tetragonal Al<sub>5</sub>Pd<sub>2</sub>TiHf<sub>2</sub> (space group P4/mbm) was studied in r²SCAN, where its free-carrier plasma energy without interband screening equals 2.80 eV, its lowest-energy plasmon equals 16.80 eV, its plasmonic figure of merit −ε′/ε″ at 633 nm equals 0.05, its solar absorptance α<sub>s</sub> (opaque) equals 42 %, its visible light transmittance of a 10 nm film equals 23 % and its hyperbolic bandwidth equals 0.00 eV. orthorhombic GaZn<sub>2</sub>La<sub>3</sub> (space group Cmmm) was studied in r²SCAN, where its shear modulus G equals 23.7 GPa, its Young's modulus of elasticity equals 61.2 GPa, its Poisson's ratio equals 0.29, its ρ equals 6.41 g/cm^3, its bulk modulus equals 49.1 GPa and its universal anisotropy equals 1.1. monoclinic Pb<sub>6</sub>SeS<sub>5</sub> (space group C2/m) was studied in r2SCAN+rVV10, where its electric field gradient (EFG) V<sub>zz</sub> at selenium nuclei equals -0.67 ×10²¹ V/m² and its EFG asymmetry (Se) equals 0.68. Measurements on MgSiO3 (Pbca) find a Poisson's ratio of 0.215 (295 K, Voigt-Reuss-Hill average of measured elastic constants). Measurements on MgSiO3 (perovskite, Pnma) find a longitudinal speed of sound of 10.88 km/s (298 K) and a transverse speed of sound of 6.69 km/s (298 K). Within PBEsol, MgSiO3 (space group R3c) is found to have an elastic modulus C<sub>13</sub> of 117.3 GPa, an elastic modulus C<sub>33</sub> of 383.1 GPa, an elastic modulus C<sub>44</sub> of 141.8 GPa, a Poisson's ratio from the Hill-averaged bulk and shear moduli of 0.236, a polycrystalline P-wave velocity of 10.45 km/s and a polycrystalline transverse sound velocity of 6.143 km/s. monoclinic NH<sub>4</sub>HS<sub>2</sub>O<sub>7</sub> (space group P2<sub>1</sub>/c) was studied in r2SCAN+rVV10, where its electric field gradient (EFG) V<sub>zz</sub> at nitrogen nuclei equals 0.16 ×10²¹ V/m², its EFG asymmetry (N) equals 0.96, its unsigned quadrupole coupling constant (QCC) of N equals 0.079 MHz and its max. NQR freq. (N) equals 0.079 MHz. Within r2SCAN+rVV10 with HSE06 band edges, a trigonal CaMg<sub>2</sub>Sb<sub>2</sub>(0001)/hexagonal BaAgSb(11-20) heterostructure is found to have a VBO (film relative to the substrate) of -0.60 eV and a CBO (film relative to the substrate) of 0.22 eV. Within r²SCAN, monoclinic Ni<sub>7</sub>Zr<sub>2</sub> (space group C2/m) is found to have a bulk modulus of 197 GPa. Within r²SCAN, orthorhombic LaNaP<sub>2</sub>O<sub>7</sub> (space group Pnma) is found to have a number of electrons in occupied 2p states per O atom of 5.0 and a mean energy of the filled oxygen 2p states measured from the valence band edge of -2.61 eV. Within r2SCAN+rVV10, tetragonal Rh<sub>40</sub>CsTe<sub>8</sub> (space group P4/mmm) is found to have an average volume per atom of 19.3 A^3/atom. orthorhombic Al<sub>3</sub>CrV<sub>4</sub> (space group Pmmn) was studied in r²SCAN, where its E<sub>f</sub> equals -0.17 eV atom⁻¹. monoclinic Nb<sub>4</sub>Zr<sub>2</sub>C<sub>3</sub>Sb<sub>3</sub> (space group C2/c) was studied in r²SCAN, where its total DOS at the Fermi energy calculated with SOC equals 0.34 per eV per atom. Within r2SCAN+DMFT at 600 K with a fixed double counting, orthorhombic AlMn<sub>4</sub>Ti<sub>3</sub>H (space group Pmmm) (double counting: fixed, bands: r2scan, kelvin: 600) is found to have a share of the density of states projected onto magnetic ions at the poorer gap edge in dynamical mean-field theory (0 if there is no gap or a wide band sets it) of 0.00 %. Within r²SCAN, orthorhombic Ag<sub>2</sub>CoLa<sub>3</sub> (space group Cmmm) is found to have a magnetic moment of 0.00 μ_B/atom. Within r2SCAN shifted to the HSE06 gap, alpha-HC(NH2)2SnI3 (space group Amm2) is found to have a refractive index n<sub>a</sub> at 589 nm of 3.10, a refractive index along the b axis at 589 nm of 3.05 and a refractive index n in the crystallographic c direction at λ = 589 nm of 2.99. tetragonal ZnWHf<sub>2</sub> (space group P4/mmm) was studied in r²SCAN, where its number of electrons in occupied 5d states per Hf atom equals 3.2, its centre of gravity of the occupied Hf 5d states with respect to the Fermi energy equals -1.87 eV, its number of electrons in occupied 5d states per W atom equals 5.2, its centre of gravity of the occupied W 5d states with respect to the Fermi energy equals -1.63 eV, its number of electrons in occupied 3d states per Zn atom equals 9.9 and its centre of gravity of the occupied Zn 3d states with respect to the Fermi energy equals -7.13 eV. Ag2Al2Te3Se (space group C2) was studied in HSE06 (remark: with a line 89% as strong at 288 cm⁻¹), where its strongest IR-active phonon frequency from the HSE06 hybrid functional equals 325 1/cm. the WSi<sub>2</sub>(110)/1L-HfS<sub>2</sub> contact was studied in r2SCAN+rVV10 with HSE06 band edges (remark: this method failed a lab check: a barrier's change between two contacts, against spectra), where its Schottky barrier to the conduction band equals 0.30 eV and its Schottky barrier to the valence band equals 1.753 eV. Within r2SCAN+rVV10 with HSE06 band edges, a rock-salt KI(100)/trigonal HfSe<sub>2</sub>(0001) heterostructure is found to have a VBO (film relative to the substrate) of -0.14 eV and a CBO (film relative to the substrate) of 3.57 eV. cubic SnCoFe<sub>2</sub> (space group F-43m) was studied in r2SCAN + spin-orbit coupling, where its net spin magnetization equals 1.40 T. Within r2SCAN+rVV10, the L12 Ni<sub>3</sub>Si(100)/orthorhombic MoO<sub>3</sub>(100) interface (remark: this method failed a lab check: work of separation) is found to have a work of separation W<sub>sep</sub> of 1.68 J/m². hexagonal Pd<sub>2</sub>IrMg<sub>3</sub>La<sub>3</sub> (space group P-62m) was studied in r²SCAN, where its ε<sub>1</sub> at 633 nm equals -7.4 and its imaginary part of the relative permittivity at 633 nm equals 13. Within r²SCAN, MoInSn (space group Fddd) is found to have an average volume per atom of 21.3 A^3/atom. Within r²SCAN, triclinic Ir<sub>6</sub>Ni<sub>2</sub>Co<sub>3</sub> (space group P-1) is found to have a highest spin moment in any atom-centred sphere of 2.03 μ_B. Within vdW-DF2, LuBrI2 (space group P21/m) is found to have an average volume per atom of 39.8 A^3/atom.